Computed values

* CrFe<sub>2</sub>V<sub>5</sub> [I4/mmm]: r2SCAN+SOC spin magnetization 0.15 T
* FeNi<sub>2</sub> [Immm]: r2SCAN+SOC spin magnetization 1.48 T; vs experimental value: FeNi2 (alloy, Fm-3m): saturation moment per atom = 1.444 μB (2 K, SQUID)
* CrMg<sub>2</sub>O<sub>6</sub>Sb [P2<sub>1</sub>/m]: r2SCAN+SOC spin magnetization 0.34 T
* CoMn<sub>3</sub>Sc<sub>2</sub> [Cmcm]: r2SCAN+SOC spin magnetization 0.30 T
* AlFe<sub>5</sub> [Cmmm]: r2SCAN+SOC spin magnetization 2.08 T
* Pd<sub>9</sub>Pt<sub>2</sub>Zn [P4/mmm]: r2SCAN+SOC spin magnetization 0.20 T
* AlCo<sub>2</sub>Ge [P4/mmm]: r2SCAN+SOC spin magnetization 0.34 T
* MnPtSi [Pnma]: r2SCAN+SOC spin magnetization 0.94 T; vs experimental value: saturation moment per atom = 0.9667 μB (powder, in a saturating field, 1.8 K, SQUID magnetometry)
* FeNi [C2/m]: r2SCAN+SOC spin magnetization 1.86 T; vs experimental value: FeNi (fcc, Fm-3m): saturation magnetisation = 1.6 T
* GaVF6 [R-3]: r2SCAN+SOC spin magnetization 0.24 T
* ScCo5Ga7 [Imm2]: r2SCAN+SOC spin magnetization 0.41 T
* Mn2CoZnN [P4/mmm]: r2SCAN+SOC spin magnetization 1.60 T